{"compound": "Ba2Sr3Ca4", "space_group": "C2/m", "method": "r²SCAN", "computed band gap [eV]": 0.0}
{"compound": "orthorhombic Ni-Pd compound NiPd2", "space_group": "Pnma", "method": "HSE", "computed band gap [eV]": 0.0}
{"compound": "double perovskite Ba2MgWO6", "method": "DD-RSH-CAM with spin-orbit coupling", "computed band gap [eV]": 5.5}
{"compound": "orthorhombic BaLaCuTeSeS", "space_group": "Pnma", "method": "HSE", "computed band gap [eV]": 1.6}
{"compound": "rhombohedral GeP", "space_group": "R3m", "system": "ultrathin sheet, 3 layers", "measured": "bulk GeP (C2/m): band gap 0.9 eV", "method": "BEEF-vdW", "computed band gap [eV]": 0.5}
{"compound": "orthorhombic CCl4", "space_group": "Fdd2", "method": "r2SCAN+D3(BJ)", "computed band gap [eV]": 4.6}
{"compound": "tetragonal Ta2WTe (tantalum tungsten telluride)", "space_group": "P4/nmm", "method": "r2SCAN+rVV10", "computed band gap [eV]": 0.0}
{"compound": "monoclinic CsRb2InBr3Cl", "space_group": "Pm", "method": "HSE", "computed band gap [eV]": 4.1}
{"compound": "hexagonal Sr2Zn2SiGe", "space_group": "P-6m2", "method": "GGA-PBEsol", "computed band gap [eV]": 0.0}
{"compound": "Rb2Mg2S3", "space_group": "C2/m", "method": "HSE", "computed band gap [eV]": 3.4}
{"compound": "CrMoO3", "space_group": "R-3", "method": "HSE", "computed band gap [eV]": 2.8}
{"compound": "cubic CuInCr4Te8 (copper indium chromium telluride)", "space_group": "F-43m", "method": "HSE", "computed band gap [eV]": 0.0}